Q: What does HSE give for the (10-4) surface of Ba2GeTe2Se2 in P21/m (ending in Ba0.5Te0.5 (out of Ba2GeTe2Se2) over half a plane of Ba2GeTe2Se2, Ba1.5GeTe1.5Se2 (out of Ba2GeTe2Se2) and Ba2GeTe2Se2, from the bulk band edges)?
A: The conduction band minimum below the vacuum level is 2.20 eV.

Task: estimate the r²SCAN result for Mg2MnCr3S8 in R-3m (600 K).
Answer: phonon frequency below which 50% of the heat is carried 54 cm-1 and phonon frequency below which 90% of the heat is carried 166 cm-1

Task: estimate the r2SCAN with HSE06 band edges result for F on Se's site in TbErAg2Se4 in Cmm2 (site 4d at 0.2 0 0.72, in the growth that favours it most) (remark: further charges may be stable).
Answer: E_form at the VBM (q = +1) 1.10 eV, E_form at the VBM (q = 0) 2.78 eV and E_form at the VBM (q = -1) 4.41 eV

Q: What does HSE06 + spin-orbit coupling give for ScSbTe3 in Pnma?
A: The intrinsic Seebeck coefficient at 600 K is -178 μV K⁻¹ and the intrinsic Seebeck coefficient at 900 K is -112 μV K⁻¹.

Task: estimate the GGA-PBEsol result for Ni6Pd2Sn3Sb in Pmm2.
Answer: V/N 15.8 Å³/atom

Q: What does r²SCAN give for CrNiPd2 in P4/mmm?
A: The volume-normalized absorption cross section of a small nanosphere in water (400–700 nm) is 19 μm²/μm³ and the volume-normalized absorption cross section of a small nanosphere in water (700–1350 nm) is 4.2 μm²/μm³.

Task: estimate the GGA-PBEsol result for the point defect Ru(Hf) (12-fold site) in Hf5Te4 in I4/m (on 1 of 15 sublattice sites).
Answer: density of states N(E) averaged over approximately EF ± 0.4 eV 0.601 states/eV per atom

Task: estimate the r²SCAN result for Nb2IrPt5 in I4/mmm (-2% uniaxial strain along [100]).
Answer: density of states N(E) averaged over approximately EF ± 0.2 eV 0.887 states/eV per atom, strain energy 6.887 meV/atom and uniaxial stress σ (positive in tension) -7.401 GPa

Q: What does r²SCAN give for La3Y in I4/mmm?
A: The hyperbolic bandwidth is 0.00 eV and the average interband dielectric loss factor ε″ over the 800–2500 nm band is 52.

Q: What does r²SCAN give for a-Zr0.4La0.31Hf0.29OxNy (N/(N+O) = 0.06) (remark: a learned potential made the glass)?
A: The static relative permittivity εr is 20.765.

Task: estimate the r2SCAN+U result for CsMgMoF6 in Imma.
Answer: me* 1.60 m_0

Q: What does r²SCAN give for RaEuHfSnO6 in F-43m?
A: The V/N is 14.2 Å³/atom.

Task: estimate the r2SCAN + spin-orbit coupling result for electron carriers in Be2Si2As3P in C2.
Answer: peak relaxation-time-normalized power factor at 300 K 8.4 ×10¹⁰ W/(m K² s), peak relaxation-time-normalized power factor at 600 K 30 ×10¹⁰ W/(m K² s) and peak relaxation-time-normalized power factor at 900 K 60 ×10¹⁰ W/(m K² s)

Task: estimate the r2SCAN+U result for RaSrCu3AmO7 in Pmm2.
Answer: radium electric field gradient (Vzz) 29.2 ×10²¹ V/m², electric field gradient asymmetry η at the radium nucleus 0.40, strontium electric field gradient (Vzz) -5.98 ×10²¹ V/m², electric field gradient asymmetry η at the strontium nucleus 0.76, absolute value of the nuclear quadrupole coupling constant of strontium 44.1 MHz and highest ν_NQR(Sr) 7.00 MHz

Task: estimate the r2SCAN+rVV10 with HSE06 band edges result for the point defect Se(W) in ordered W0.5Mo0.5Se2 in P-6m2 (remark: further charges may be stable).
Answer: ZPL (h⁺ capture at q = -1) 0.88 eV, dFC (hole capture, initial charge state -1) 0.03 eV, free-to-bound emission peak (radiative hole capture, initial q = -1) 0.85 eV and full width at half maximum of the emission band at 300 K for hole capture at charge -1 0.09 eV

Task: estimate the r2SCAN with HSE06 band edges result for the point defect Mn(Cu) in AgCuIn2S4 in I-42m (remark: further charges may be stable).
Answer: unpaired electron count at charge +1 5

Q: What does r2SCAN+U give for a (010)-oriented surface of MnHfSb2O8 in Cmmm (terminated by 2 O, with MnHfSb2O4 beneath)?
A: The shift of the outer O atoms toward the vacuum, relative to the slab midplane is 0.07 Å.

Task: estimate the r²SCAN result for Fe3Co in I4/mmm (remark: metallic, and in good metals electrons carry most of the heat).
Answer: Pugh ratio (K/G) 1.92, vl 6.41 km/s, S-wave velocity VS 3.56 km/s, average sound velocity 3.96 km/s, TD 523 K and amorphous limit of the lattice thermal conductivity 1.5 W/m-K

Task: estimate the r2SCAN+rVV10 result for Rb2SrCeBr8 in P2/m.
Answer: rubidium electric field gradient (Vzz) -3.50 ×10²¹ V/m², electric field gradient asymmetry η at the rubidium nucleus 0.46, absolute value of the nuclear quadrupole coupling constant of rubidium 11.3 MHz, highest ν_NQR(Rb) 5.85 MHz, strontium electric field gradient (Vzz) -8.33 ×10²¹ V/m² and electric field gradient asymmetry η at the strontium nucleus 0.59

Q: What does r2SCAN shifted to the HSE06 gap give for KBC9N3F5 in P21/c?
A: The refractive index along the b axis at 589 nm is 1.51, the refractive index n at 589 nm for polarisation normal to (100) is 1.65 and the refractive index at 589 nm for light polarized along c is 1.70.

Q: What does r2SCAN+rVV10 give for TlScSeS in R3m?
A: The 6s orbital population per Tl atom (occupied states) is 1.8, the occupied Tl 6s band center relative to the valence band maximum is -5.14 eV, the 6p orbital population per Tl atom (occupied states) is 1.0, the 3d orbital population per Sc atom (occupied states) is 1.6, the 4p orbital population per Se atom (occupied states) is 4.7 and the occupied Se 4p band center relative to the valence band maximum is -2.69 eV.

Task: estimate the r2SCAN+rVV10 result for a-C0.85B0.1Si0.05 (3.046 g/cc) (remark: a learned potential made the glass; this method failed its lab check; its conductivities tend to be low).
Answer: Allen-Feldman thermal conductivity at 300 K 1.95 W/m-K and thermal diffusivity at 300 K 0.901 mm²/s

Task: estimate the r2SCAN+rVV10 result for Dy4MgS7 in C2/m.
Answer: ΔEf -2.28 eV atom⁻¹

Task: estimate the r2SCAN+U result for scheelite SrWO4 in I41/a.
Answer: relative weight of four-phonon processes in the scattering of heat-conducting phonons at 300 K (r2SCAN+U Boltzmann transport) 6.0 %

Task: estimate the r²SCAN result for Ca3Co2Ga9 in Immm.
Answer: ΔEf -0.39 eV atom⁻¹

Task: estimate the r²SCAN result for Sr2Au4Zn5 in Fmmm.
Answer: ρ × λ (worst axis) 19.7 ×10⁻¹⁶ Ω m²

As measured, HfZn2 (Fd-3m) has a = 7.32 Å (experimental value quoted from Drašner and Blažina).
Task: estimate the BEEF-vdW result for C15 HfZn2.
Answer: a 7.374 Å

Q: What does r²SCAN give for a (101)-oriented surface of Sr2Cu6P5 in I4/mmm (Cu-terminated, with P, P, Cu and Sr beneath)?
A: The surface formation energy is 0.94 J m⁻².

Q: What does HSE give for Ag2HgGeSeS3 in Pc?
A: The theoretical Eg^dir is 1.35 eV and the theoretical E_gap with SO coupling is 1.33 eV.

Q: What does r2SCAN+D3(BJ)-ATM give for ordered Sn0.6Ge0.4 in R3m?
A: The ΔEf is 0.05 eV atom⁻¹.

Task: estimate the r²SCAN result for La2Pt3AlGe4 in P-4m2.
Answer: ρ × λ (worst axis) 32.4 ×10⁻¹⁶ Ω m²

Q: What does r²SCAN give for K4Ti3S14 in C2/c?
A: The C44 is 8.8 GPa, the C55 is 20.5 GPa, the C66 is 5.5 GPa, the C15 is 14.0 GPa, the C25 is -0.6 GPa and the C35 is 7.3 GPa.